Calculated properties

With PBEsol, we obtain for LiPN2 (I-42d) (+2% uniaxial strain along [100]) a theoretical bandgap of 3.7 eV.
Calculations on K3WO3(PO4) (P3m1) with r2SCAN yield a maximum phonon frequency ω_max at the Gamma point (no NAC) of 1127 cm^-1, a wavenumber of the most intense Raman band in the 120–400 cm⁻¹ region of 375 cm^-1, a dS/dΩ of the strongest Raman line within 120–400 cm⁻¹ of 36.6 10⁻⁹ per cm and steradian, a differential Raman cross-section per unit volume summed over all non-LO lines between 120 and 400 cm⁻¹ of 78.1 10⁻⁹ per cm and steradian and an area of the dominant Raman band in the 120–400 cm⁻¹ window normalised to the whole-spectrum area of 10 %.
With r2SCAN, we obtain for Th3CdN (Pm-3m) a magnetization M of 0.0 Bohr magnetons per atom.
As measured, CuInSe2 (I-42d) has a Poisson's ratio of 0.35 (polycrystal, 295 K, from pulse-echo speeds of sound), a longitudinal speed of sound of 4.143 km/s (polycrystal, 295 K, ultrasonic pulse-echo), a transverse speed of sound of 1.982 km/s (polycrystal, 295 K, ultrasonic pulse-echo) and a Debye temperature of 222 K (calorimetric, low-temperature heat capacity). Calculations on chalcopyrite CuInSe2 (I-42d) with PET-OMAD-S (machine-learned potential) yield a c44 of 29.91 GPa, a Poisson's ratio (Voigt–Reuss–Hill average) of 0.350, a polycrystalline longitudinal sound velocity of 3.871 km/s, a transverse elastic wave velocity in the polycrystal of 1.857 km/s and a Debye temperature from elastic constants of 215.3 K.
With PBE0, we obtain for NbVO5 (Pmc2_1) a theoretical bandgap of 3.5 eV.
With PBEsol+DMFT at 600 K, we obtain for CrCl (I-4m2) (double counting: following, kelvin: 600) a DMFT magnetic-ion character of the band-edge states (lesser of the two edge values, 0 if there is no gap or a broad band defines it) of 0.0 % and a site-averaged persistent magnetic moment μ_Cr in DMFT of 4.8 μ_B.
With rev-vdW-DF2, we obtain for K2ZnH4 (Pnma) a mass per unit volume of 2.18 g/cm3 and a formation energy ΔE_cp relative to the most competing phases of -39 meV per atom.
Calculations on MnCl4 (P2/c) with r2SCAN+rVV10 yield a mass per unit volume of 2.88 g/cm3, a formation energy ΔE_cp relative to the most competing phases of 0 meV per atom and a cohesive energy of the solid of 2.92 eV per atom.
Calculations on Li6AgCl8 (Fm-3m) with r2SCAN yield a cell volume per atom of 18 Å³/atom.
Calculations on ZnSiN2 (R3m) with r2SCAN yield a reciprocal of the direction-averaged inverse hole effective mass of 0.666 mₑ.
With MACE-MPA-0 (machine-learned potential), we obtain for TiSiO4 (I-4m2) (remark: doubtful: the cell's symmetry or starting geometry may have kept it from a lower structure) a G_VRH of 26.73 GPa and a VRH-averaged elastic modulus E of 73.93 GPa.
With HSE06, we obtain for double perovskite Ba2InNbO6 a theoretical min. direct gap of 5.17 eV.
With PBEsol, we obtain for GaIn2P2As (Cm) a polycrystalline longitudinal sound velocity of 4.790 km/s, a transverse elastic wave velocity in the polycrystal of 2.647 km/s and a Debye temperature from elastic constants of 302.7 K.
Calculations on K4MnSCl4 (P3m1) with r2SCAN+rVV10 yield a cell volume per atom of 28 Å³/atom.
Experimentally, undoped SiO2 (amorphous, fused silica) has a band gap of 9.0 eV (298 K). With HSE06@PBE, we obtain for a neutral vacant Si site (VSi) in SiO2 (Ima2) (48-site supercell) a theoretical maximum bandgap in the neighbourhood of the Fermi energy of 3.551 eV, a theoretical energy of the lowest unoccupied state relative to the highest occupied state of 2.045 eV, a net magnetic moment of the simulation cell (spin only) of 4 μ_B and a largest atomic spin magnetic moment of 0.560 μ_B.
With PBEsol, we obtain for MgNb2O5 (Cmcm) a magnetization M of 0.0 Bohr magnetons per atom.
Calculations on GdPtZn2 (I4/mmm) with r2SCAN yield a maximum atomic magnetic moment μ_max of 7.10 μ_B, a μ_0M of 0.00 T, a Fermi-level spin polarization magnitude of 0.0 % and a min(E_non-FM) − E_FM of -20 meV per magnetic atom.
With HSE06, we obtain for CoMnPN3 (Cc) a theoretical min. direct gap of 3.03 eV.
Experiment gives unstrained CaSe (NaCl type, Fm-3m) a band gap of 3.85 eV (single crystal, 2 K, indirect, X conduction band to Gamma valence band). With PBE0@PBE, we obtain for CaSe (Fm-3m) (lattice fixed to that of CaS) a theoretical bandgap of 3.3 eV.
Calculations on the (110) surface of MnCo3 (P4/mmm) (5.9 Å film) with PBEsol yield an average nearest-neighbor distance of 2.361 angstrom, a slab thickness between the outermost nuclei of 4.178 angstrom and a minimum nearest-neighbour distance of 2.321 angstrom.
Calculations on CsKH2 (P4/mmm) with PBEsol (remark: doubtful: the cell and its end members may not have kept one structure) yield an enthalpy of mixing ΔH_mix from the Fm-3m end members KH and CsH of 37.71 meV per atom.
With PBEsol, we obtain for LaNi2Si2 (I4/mmm) a bulk modulus of 132 GPa.
Calculations on Al3P2As (P3m1) with PBE0 yield a theoretical minimum direct energy gap of 4.092 eV.
With PBEsol, we obtain for InAlSb2 (P-4m2) a G_VRH of 24.49 GPa, a VRH-averaged elastic modulus E of 62.85 GPa, a c11 of 86.08 GPa, a c12 of 22.30 GPa and a c13 of 37.02 GPa.
Calculations on Cs3NiO3 (Cmcm) with r2SCAN yield a magnetization M of 0.0 Bohr magnetons per atom.
With PET-OMat-S (machine-learned potential), we obtain for Al2AsSb (P-4m2) (biaxially strained by -0.75% in the (001) plane) a strain energy E_s of 0.847 meV per atom and a direction-averaged in-plane stress σ_ip (positive for tension) of -0.678 GPa.
With r2SCAN, we obtain for Ti4CoBi2 (I4/mcm) a mass per unit volume of 8.23 g/cm3 and a cohesive energy of the solid of 4.33 eV per atom.
With r2SCAN, we obtain for SeSBr2 (Cc) an ε_elec from r2SCAN of 5.07.
With PBE, we obtain for CuAu-I ordered InGaAs2 (P-4m2) a lowest zone-centre optic mode frequency (negative when imaginary) of 59.57 cm^-1.
With r2SCAN+rVV10, we obtain for LaPaN2Se (Amm2) (temperature: 300) a fractional four-phonon contribution to the inverse lifetime of heat-carrying phonons at 300 K from Boltzmann transport theory at the r2SCAN level of 5 % and a cutoff MFP giving half of the total lattice thermal conductivity at 300 K by the BTE with the r2SCAN meta-GGA of 37.0 nm.
Measurements on Co3S4 (linnaeite, spinel type, Fd-3m) find a density of 4.8772 g/cm³ (298 K, X-ray diffraction). Calculations on Co3S4 (P-3m1) with r2SCAN yield a mass per unit volume of 4.81 g/cm3, a formation energy ΔE_cp relative to the most competing phases of 143 meV per atom, a cohesive energy of the solid of 4.11 eV per atom and a total DOS at the Fermi energy of 0.34 per eV per atom.
Calculations on MoNiP (P-62m) with r2SCAN yield a ΔH_f of -0.6 eV per atom.